According to GAM, CuBr2 [I-42d] has a V/N of 30.1 Å^3/atom. Experimentally, CuBr2 (C2/m) has a volume of 25.58 Å³/atom (293 K, diffraction).
According to r²SCAN, W3V2Ti2 [R-3m] has a V/N of 15.2 Å^3/atom.
According to r2SCAN+rVV10, Ca2AsP [P-6m2] has a V/N of 24.9 Å^3/atom.
At the r2SCANh level, 2H-MoSe2 [P63/mmc] shows a V/N of 21.5 Å^3/atom.
According to r²SCAN, Cr4PtGa17 [F-43m] has a V/N of 16.5 Å^3/atom.
According to r²SCAN, PtCoMn6 [P4/mmm] has a V/N of 13.5 Å^3/atom.
According to GGA-PBEsol, ZnHgSn2P3Sb [P1] has a V/N of 25.6 Å^3/atom.
At the GGA-PBEsol level, Al2In3P2Sb3 [R3m] shows a V/N of 28.6 Å^3/atom.
According to r2SCAN+D4, HfSe [P4/nmm] has a V/N of 19.9 Å^3/atom.
According to GGA-PBEsol, La2Ba2SbAs [Cmcm] (remark: doubtful: it relaxed to a cell whose proportions differ from the given one's by over 8%) has a V/N of 34.3 Å^3/atom.
At the vdW-DF-cx level, BaAuBi [F-43m] shows a V/N of 32.5 Å^3/atom. Experimentally, BaAuBi (P63/mmc) has a volume of 31.84 Å³/atom (diffraction).
According to GGA-PBEsol, GaHg2AgTe4 [I-42m] (-2.25% biaxial strain parallel to (001)) has a V/N of 31.7 Å^3/atom.
At the r2SCAN+SOC level, U3Si [Pm-3m] shows a V/N of 19.3 Å^3/atom. Experiment gives it a volume of 20.52 Å³/atom (diffraction).
According to r²SCAN, Bi2Ge3O9 [P63/m] has a V/N of 15.0 Å^3/atom. In the lab, it shows a volume of 14.86 Å³/atom (diffraction).
According to LDA, inverse spinel Fe2CuO4 [Imma] has a V/N of 9.3 Å^3/atom.
According to r²SCAN, Ag3ClF2 [Pmmn] has a V/N of 16.6 Å^3/atom.
According to GGA-PBEsol, AuIr3 [R-3m] has a V/N of 14.7 Å^3/atom.
According to PET-OMat-S (machine-learned potential), ZnHgCd2STe3 [Amm2] has a V/N of 32.1 Å^3/atom.
According to r2SCAN+rVV10, GeTeSe [P1] has a V/N of 30.1 Å^3/atom.
At the r2SCAN+U level, YFeAs2O8 [I-4m2] shows a V/N of 12.0 Å^3/atom.
According to r²SCAN, murchisite (Cr5S6) has a V/N of 16.6 Å^3/atom. As measured, Cr5S6 (P-31c) has a volume of 16.21 Å³/atom (diffraction).
According to HSE06, AuGeTe4 [C2/m] (-1.2% biaxial strain parallel to (010)) has a V/N of 26.6 Å^3/atom.
At the GGA-PBEsol level, Ca2SrBaS8 [P2] shows a V/N of 24.6 Å^3/atom.
According to r²SCAN, Ga2Te5 [C2/m] has a V/N of 30.8 Å^3/atom.
At the r2SCAN+rVV10 level, VK3O4 [P213] shows a V/N of 17.2 Å^3/atom. Measurements on VK3O4 (I-42m) find a volume of 17.82 Å³/atom (diffraction).
At the r2SCAN+rVV10 level, a random alloy of Cu0.75Ag0.25AlTe2 [I-42d] shows a V/N of 27.8 Å^3/atom.
At the PET-OMat-S (machine-learned potential) level, K4CuP2 [R-3m] shows a V/N of 34.0 Å^3/atom.
According to r²SCAN, Sc6GeS5 [C2/m] has a V/N of 18.3 Å^3/atom.
According to r2SCAN+rVV10, RbHg2InCl8 [P-1] has a V/N of 28.3 Å^3/atom.
According to r²SCAN, Al2Ga3N3P2 [Cm] has a V/N of 14.2 Å^3/atom.
According to r2SCAN+rVV10, GaZnPS [R3m] has a V/N of 19.8 Å^3/atom.
According to r²SCAN, Ir6MoTi5 [Immm] has a V/N of 14.8 Å^3/atom.